Task: estimate the r²SCAN result for chalcopyrite zinc silicon nitride (-1.2% biaxial strain in the (001) plane).
Answer: a-axis lattice constant 4.390 Å, c 8.407 Å, crystallographic density Dx 4.979 g/cm^3, average nearest-neighbor distance 1.814 Å, shortest bond length from Si to its first coordination sphere 1.742 Å and longest Si–neighbour distance in the first coordination sphere 1.742 Å

In experiments on Nb4AlC3 (P63/mmc), a = 3.13, c = 24.12 Å.
Q: What does PBE0 give for Nb4AlC3 [P63/mmc]?
A: The a-axis lattice constant is 3.126 Å and the c is 24.116 Å.

When NaNO3 (R-3c) is measured, a = 5.07, c = 16.81 Å (calcite type, single crystal, Laue X-ray diffraction) and the density is 2.257 g/cm³ (given as specific gravity).
Q: What does HSE give for soda niter (NaNO3)?
A: The a-axis lattice constant is 5.105 Å, the c is 16.83 Å, the crystallographic density Dx is 2.230 g/cm^3, the average nearest-neighbor distance is 1.482 Å and the average distance between Na and its 6 nearest neighbours is 2.416 Å.

Experiment gives Sb2Te (P-3m1) a = 4.25, c = 17.58 Å.
Q: What does r2SCAN+D3(BJ) give for hexagonal Sb2Te?
A: The a-axis lattice constant is 4.308 Å and the c is 17.76 Å.

Task: estimate the r²SCAN result for Sb2RuFeO6 [Cm] (-3% uniaxial strain along [100]).
Answer: a-axis lattice constant 5.630 Å, lattice parameter b 5.738 Å, c 8.173 Å, crystallographic density Dx 6.248 g/cm^3, average nearest-neighbor distance 1.984 Å and shortest bond length from Ru to its first coordination sphere 2.011 Å

Q: What does r²SCAN give for Y3Sc2SiTe5 [C2/m]?
A: The a-axis lattice constant is 13.54 Å, the lattice parameter b is 5.998 Å, the c is 8.489 Å, the crystallographic density Dx is 5.203 g/cm^3, the average nearest-neighbor distance is 2.904 Å and the β angle of the conventional unit cell is 108.7 degrees.

As measured, VB2 (P6/mmm) has a = 2.998, c = 3.055 Å (C32 (AlB2 type)).
Task: estimate the r2SCAN+D3 result for hexagonal vanadium diboride.
Answer: a-axis lattice constant 2.973 Å and c 2.994 Å

Task: estimate the r²SCAN result for ordered InTe0.5S0.5 [Ima2].
Answer: a-axis lattice constant 6.850 Å, lattice parameter b 8.376 Å, c 8.321 Å, crystallographic density Dx 5.416 g/cm^3, average nearest-neighbor distance 2.811 Å and shortest bond length from In to its first coordination sphere 2.497 Å

Task: estimate the r²SCAN result for TiRh2Al5 [Cm] (-1.6% uniaxial strain along [001]).
Answer: a-axis lattice constant 18.42 Å, lattice parameter b 2.972 Å, c 4.315 Å, crystallographic density Dx 5.469 g/cm^3, average nearest-neighbor distance 2.546 Å and shortest bond length from Ti to its first coordination sphere 2.664 Å

Task: estimate the r²SCAN result for a gallium dopant on an aluminum site (Ga(Al)) (site 1 of 3) in Pt2NiAl3 [R3m] (1 in 12).
Answer: a-axis lattice constant 4.045 Å, c 20.92 Å, mean distance between the dopant and its 4 nearest neighbours 2.529 Å and lattice volume change on a per-atom basis 0.113 %

Q: What does HSE give for Pb3ZnSSe3 [Amm2] (at 1.5 GPa)?
A: The a-axis lattice constant is 4.203 Å, the lattice parameter b is 11.44 Å, the c is 8.946 Å, the crystallographic density Dx is 7.381 g/cm^3, the average nearest-neighbor distance is 2.651 Å and the shortest bond length from Pb to its first coordination sphere is 2.743 Å.

Q: What does r²SCAN give for ordered Ga0.4Al0.6N [R3m] (at 4 GPa)?
A: The a-axis lattice constant is 3.108 Å, the c is 38.07 Å, the crystallographic density Dx is 4.543 g/cm^3, the average nearest-neighbor distance is 1.887 Å, the shortest bond length from Al to its first coordination sphere is 1.870 Å and the longest Al–neighbour distance in the first coordination sphere is 1.895 Å.

Q: What does GGA-PBEsol give for Mn4Pt2CuAg [C222] (+3% biaxial strain in the (001) plane)?
A: The a-axis lattice constant is 5.461 Å, the lattice parameter b is 7.974 Å, the c is 5.234 Å, the crystallographic density Dx is 11.38 g/cm^3, the average nearest-neighbor distance is 2.591 Å and the shortest bond length from Ag to its first coordination sphere is 2.617 Å.

Task: estimate the r²SCAN result for Hf5In2N3 [R-3m].
Answer: a-axis lattice constant 3.203 Å, c 52.59 Å, crystallographic density Dx 12.41 g/cm^3 and average nearest-neighbor distance 2.412 Å

Measurements on KI (Fm-3m) find a = 7.05 Å (298 K).
Q: What does PBE+D3 give for potassium iodide [Fm-3m]?
A: The a-axis lattice constant is 7.005 Å.

Task: estimate the r²SCAN result for KLiZnO2 [C2/m] (+3.6% uniaxial strain along [001]).
Answer: a-axis lattice constant 10.78 Å, lattice parameter b 3.316 Å, c 8.501 Å, crystallographic density Dx 3.658 g/cm^3, average nearest-neighbor distance 2.129 Å and shortest bond length from O to its first coordination sphere 1.930 Å

Q: What does r²SCAN give for a tin dopant on an antimony site (Sn(Sb)) in In3AlP3Sb [Cm] (1 in 4)?
A: The a-axis lattice constant is 15.60 Å, the lattice parameter b is 4.186 Å, the c is 7.314 Å, the mean distance between the dopant and its 4 nearest neighbours is 2.700 Å and the lattice volume change on a per-atom basis is 0.057 %.

Q: What does r2SCAN+rVV10 give for TiSnS2Se2 [C2/m] (-0.8% biaxial strain in the (100) plane)?
A: The a-axis lattice constant is 13.68 Å, the lattice parameter b is 3.559 Å, the c is 6.323 Å, the crystallographic density Dx is 4.733 g/cm^3, the average nearest-neighbor distance is 2.508 Å and the shortest bond length from Ti to its first coordination sphere is 2.454 Å.

Task: estimate the r²SCAN result for CrAl3 [I4/mmm].
Answer: a-axis lattice constant 3.823 Å, c 8.046 Å, crystallographic density Dx 3.754 g/cm^3 and average nearest-neighbor distance 2.703 Å

Task: estimate the r²SCAN result for Pb4SnS3Se2 [I4/mmm] (+2.4% biaxial strain in the (110) plane).
Answer: a-axis lattice constant 4.310 Å, c 30.86 Å, crystallographic density Dx 6.965 g/cm^3, average nearest-neighbor distance 2.972 Å, shortest bond length from Sn to its first coordination sphere 3.004 Å and longest Sn–neighbour distance in the first coordination sphere 3.091 Å

Q: What does rVV10 give for a scandium dopant on a vanadium site (Sc(V)) (next to 4 Se and 2 Te) in Mo2V2Se7Te [Cm] (1 in 4)?
A: The a-axis lattice constant is 27.22 Å, the lattice parameter b is 3.390 Å, the c is 5.983 Å, the mean distance between the dopant and its 6 nearest neighbours is 2.716 Å and the lattice volume change on a per-atom basis is 2.424 %.

As measured, LaS (Fm-3m) has a = 5.854 Å.
Q: What does r²SCAN give for rock-salt lanthanum monosulphide [Fm-3m]?
A: The a-axis lattice constant is 5.887 Å.

Task: estimate the r²SCAN result for a silver dopant on a gold site (Ag(Au)) in CoAuSn6 [R-3] (1 in 4).
Answer: a-axis lattice constant 6.411 Å, c 16.18 Å, mean distance between the dopant and its 6 nearest neighbours 2.884 Å and lattice volume change on a per-atom basis 0.202 %

Task: estimate the r²SCAN result for Hf3Cu [P4/mmm].
Answer: a-axis lattice constant 3.150 Å, c 7.836 Å, crystallographic density Dx 12.79 g/cm^3, average nearest-neighbor distance 2.896 Å and smallest interatomic separation 2.821 Å

As measured, V3Ir (Pm-3n) has a = 4.788 Å (A15).
Q: What does HSE06+D3 give for A15 V3Ir?
A: The a-axis lattice constant is 4.663 Å.

Q: What does HSE give for BaPdS2 [Cmcm] (-2% biaxial strain in the (001) plane)?
A: The a-axis lattice constant is 6.687 Å, the lattice parameter b is 10.42 Å, the c is 5.770 Å, the crystallographic density Dx is 5.086 g/cm^3, the average nearest-neighbor distance is 2.538 Å and the shortest bond length from Ba to its first coordination sphere is 3.094 Å.

Q: What does r²SCAN give for CoIrGe2 [P21]?
A: The a-axis lattice constant is 4.783 Å, the lattice parameter b is 4.792 Å, the c is 4.818 Å, the crystallographic density Dx is 11.93 g/cm^3, the average nearest-neighbor distance is 2.344 Å and the β angle of the conventional unit cell is 90.58 degrees.

When DyCuGe (P63mc) is measured, a = 4.231, c = 7.179 Å (polycrystal, 300 K, powder XRD).
Q: What does DFT-LDA give for DyCuGe [P63mc]?
A: The a-axis lattice constant is 4.166 Å and the c is 6.985 Å.

Task: estimate the r2SCAN+D3(BJ) result for C8H10N2 [P21/c] (at 4 GPa).
Answer: a-axis lattice constant 6.129 Å, lattice parameter b 6.295 Å, c 8.235 Å, crystallographic density Dx 1.540 g/cm^3, average nearest-neighbor distance 1.102 Å and shortest bond length from C to its first coordination sphere 1.087 Å

As measured, PdS2 (Pbca) has a = 5.46, b = 5.541, c = 7.531 Å (powder, on the paper's own axes).
Task: estimate the PBE+D3 result for orthorhombic palladium disulfide.
Answer: a-axis lattice constant 5.520 Å, lattice parameter b 5.584 Å and c 7.097 Å

Task: estimate the r²SCAN result for Co2Ni7 [P-31m].
Answer: a-axis lattice constant 4.257 Å, c 6.047 Å, crystallographic density Dx 9.249 g/cm^3, average nearest-neighbor distance 2.452 Å and smallest interatomic separation 2.450 Å

Task: estimate the r²SCAN result for Hg2ZnSeTe2 [Imm2] (-2.4% uniaxial strain along [100]).
Answer: a-axis lattice constant 4.308 Å, lattice parameter b 4.451 Å, c 19.20 Å, crystallographic density Dx 7.221 g/cm^3, average nearest-neighbor distance 2.666 Å and shortest bond length from Se to its first coordination sphere 2.512 Å